DFT results

Bi₂Te₃ (dibismuth tritelluride) (#160) was studied in r²SCAN+D3(BJ), where its lowest optical phonon frequency at Γ (imaginary shown as negative) equals 33.32 cm^-1, its average lattice thermal conductivity at 300 K equals 1.664 W/m-K, its 300 K lattice thermal conductivity (LTC) transverse to the c axis equals 2.175 W/m-K, its lattice thermal conductivity in the c direction at 300 K equals 0.642 W/m-K and its average κ_L at 300 K (isotopically pure) equals 1.670 W/m-K. Measurements on Bi2Te3 (R-3m) find a thermal conductivity of 3 W/(m K) and a thermal conductivity of 1.65 W/(m K) (in the basal plane, 300 K, less the electrons' part, lattice part). Measurements on Bi2Te3 (rhombohedral, R-3m) find a thermal conductivity of 0.7 W/(m K) (along c, approximate value).
Holes in the valence band of Ba₂AgScO₄ (#123) was studied in HSE06 with spin–orbit coupling, where its thermoelectric power at 600 K and a carrier density of 1e+18 cm⁻³ equals 716 uV/K, its thermoelectric power at 600 K and a carrier density of 1e+19 cm⁻³ equals 519 uV/K, its thermoelectric power at 600 K and a carrier density of 1e+20 cm⁻³ equals 333 uV/K and its thermoelectric power at 600 K and a carrier density of 1e+21 cm⁻³ equals 186 uV/K.
Within SCAN, zinc-blende CdS (F-43m) is found to have a conduction-band effective mass of 0.15 m_e. Experiment gives CdS (P63mc) an electron mass of 0.2 m_e (at Γ).
PdInGe (#216) was studied in DFT (r2SCAN), where its stiffness coefficient c11 equals 126 GPa, its stiffness coefficient c12 equals 86.3 GPa and its stiffness coefficient c44 equals 23.4 GPa.